First-principles data

Calculations on magnesium sulfide (MgS) (space group No. 216) with r²SCAN yield an energy relative to the P42/mnm phase of -19.85 meV atom⁻¹.
With r²SCAN+rVV10 with HSE06 band edges, we obtain for a nitrogen-for-sulfur substitution in Mg4Se3S (space group No. 31) a 300 K emission peak width (FWHM) for capture of a CBM electron by the 0 charge state of 0.42 eV.
With r²SCAN+rVV10, we obtain for BaCaCdAs2 (space group No. 36) a rigidity modulus of 30.7 GPa, a Young modulus of 75.7 GPa, a Poisson's ratio (μ) of 0.23, a crystallographic density Dx of 5.22 g/cm^3, a hydrostatic bulk modulus of 46.1 GPa and a universal anisotropy of 0.33.
Calculations on Ba4Al4SnSi3 (space group No. 187) with r²SCAN+rVV10 yield a crystallographic density Dx of 4.14 g/cm^3, an energy above the convex hull of competing phases of 18 meV atom⁻¹, an energy of cohesion of 3.98 eV atom⁻¹ and an electronic density of states at the Fermi level N(EF) of 0.45 per eV per atom.
Calculations on a lithium-for-zinc substitution in HgZn3Se4 (space group No. 31) (Wyckoff position 4b at (0.25, 0.34, 0.49), most favourable chemical potential limit for the defect) with r²SCAN+rVV10 with HSE06 band edges yield a formation energy (charge +1, Fermi level at VBM) of 1.22 eV, a formation energy (charge 0, Fermi level at VBM) of 0.85 eV and a formation energy (charge -1, Fermi level at VBM) of 0.91 eV.
Calculations on ScRhIrAl (space group No. 216) with r²SCAN yield an unscreened free-carrier plasma energy ħω_p of 2.53 eV, a first (lowest) plasmon energy of 17.38 eV, a negative of the ratio of the real to the imaginary part of the permittivity at 633 nm of 0.37, a solar absorptivity of the opaque material of 43 %, a VLT (10 nm film) of 36 % and an avg. Im ε_inter for λ from 800 to 2500 nm of 49.
Calculations on GeSiSe3 (space group No. 162) with r²SCAN+rVV10 yield a 4s orbital population per Ge atom (occupied states) of 1.7, a Ge 4s-band center vs. EF (occupied states) of -7.39 eV, a 4p orbital population per Ge atom (occupied states) of 2.0, a 3p orbital population per Si atom (occupied states) of 2.4, a 4p orbital population per Se atom (occupied states) of 4.3 and a Se 4p-band center vs. EF (occupied states) of -3.04 eV.
With r²SCAN+U, we obtain for LiMnGaF6 (space group No. 163) an antiferromagnetic-to-paramagnetic transition temperature of 1.8 K, a mean-field transition temperature TMF of 2.4 K, a Weiss constant θ of -3.0 K, an energy width of the spin-wave spectrum of 0.28 meV, a fastest spin-wave speed of 0.19 km s⁻¹ and a slowest magnon speed of 0.12 km s⁻¹.
With r²SCAN+rVV10, we obtain for 1L-HfSe2 in contact with NbS2 an unrelaxed W_sep of 0.272 J/m^2, an interfacial spacing of 3.30 Å, a WF of the contact of 6.290 eV and a vacuum level with the sheet relative to that without it of -0.368 eV.
Calculations on copper diselenide (CuSe2) (space group No. 205) with r²SCAN yield a plasma frequency ωp of 3.8 eV, a ⟨v_F²⟩^(1/2) of 0.43 ×10⁶ m/s, a logarithmic average phonon frequency ω_log of 11 meV, a ħω̄_2 of 14 meV, a λ⟨ω²⟩ of 120 meV² and a λ-weighted median phonon energy of 11 meV. Experiment gives CuSe2 (phase not stated) a plasma energy of 5.4 eV (approximate, free-carrier part with interband transitions removed, reflectivity Drude-oscillator fit).
With GW (G0W0 from PBE), we obtain for cubic rubidium hexabromotellurate a calculated electronic band gap of 3.21 eV. Experimentally, it has an optical gap of 2.07 eV (powder, UV-visible absorption edge).
Calculations on Ag2AuTlTiSe4 (space group No. 111) with r²SCAN yield a direction-averaged hole mass mh (harmonic mean) of 0.547 mₑ.
With DFT-LDA, we obtain for TiRh (space group No. 123) (under uniaxial strain of -1.5% in the [001] direction) (remark: doubtful: the average over energy may be far from the value at the Fermi level itself, and can even change the other way) a DOS within ~0.2 eV of EF of 1.245 states/eV per atom.
Calculations on NaCaPaS4 (space group Imma) with r²SCAN+rVV10 shifted to the HSE06 gap yield a real part of the refractive index for E ∥ a at 589 nm of 2.15, a refractive index nb at 589 nm of 2.38 and a n (E ∥ c, λ = 589 nm) of 2.37.
Calculations on I4/mmm MoSi2(001) on Fm-3m PbS(100) with r²SCAN+rVV10 (remark: this method failed a lab check: work of separation) yield a work of separation (WoS) of 1.09 J/m^2.
Calculations on Ni2FeNbO6 (space group No. 146) with r²SCAN+U yield a bulk modulus B of 192 GPa.
Calculations on SmDy2ErN4 (space group P2/m) with r²SCAN yield an average volume per atom of 14.8 Å^3/atom.
Calculations on RbCa2Cl5 (space group No. 71) (P = 3 GPa) with GGA-PBEsol yield a static dielectric constant of 7.0.
With r²SCAN, we obtain for Ag2Au3In (space group No. 65) an average QTAIM atomic volume of Ag of 16.2 Å3, an average QTAIM atomic volume of Au of 20.1 Å3 and an average QTAIM atomic volume of In of 16.1 Å3.
Calculations on Zr5Pb3P (space group P63/mcm) with r²SCAN (remark: metallic, and in good metals electrons carry most of the heat) yield a K/μ of 1.64, a longitudinal sound velocity vL of 4.61 km s⁻¹, a transverse sound velocity of 2.68 km s⁻¹, an average elastic wave velocity vm of 2.97 km s⁻¹, a Debye temperature (ΘD) of 316 K and a κ_min of 0.71 W m-1 K-1.
With G0W0 with spin-orbit coupling, we obtain for Mg3ZnO4 (space group No. 139) a calculated electronic band gap of 5.38 eV.
Calculations on the (111) surface of CePt4In (space group F-43m) (ending in half a plane of Ce over 3 Pt and, on the other side, ending in half a plane of Ce over Pt) with r²SCAN yield a γ_avg of 1.43 J/m^2 and a mean surface stress (fxx + fyy)/2 (tension positive) of 0.8 N/m.
With r²SCAN, we obtain for ZrSn2O6 (space group No. 136) (remark: without LO-TO splitting) a maximum zone-center phonon frequency (no LO-TO splitting) of 763 cm^-1.
Calculations on a platinum vacancy defect in Li2Pt(IO3)6 (space group No. 143) (Δμ from equilibrium with the host's decomposition products) with r²SCAN with HSE06 band edges yield a formation energy (charge -4, Fermi level at VBM) of 10.63 eV.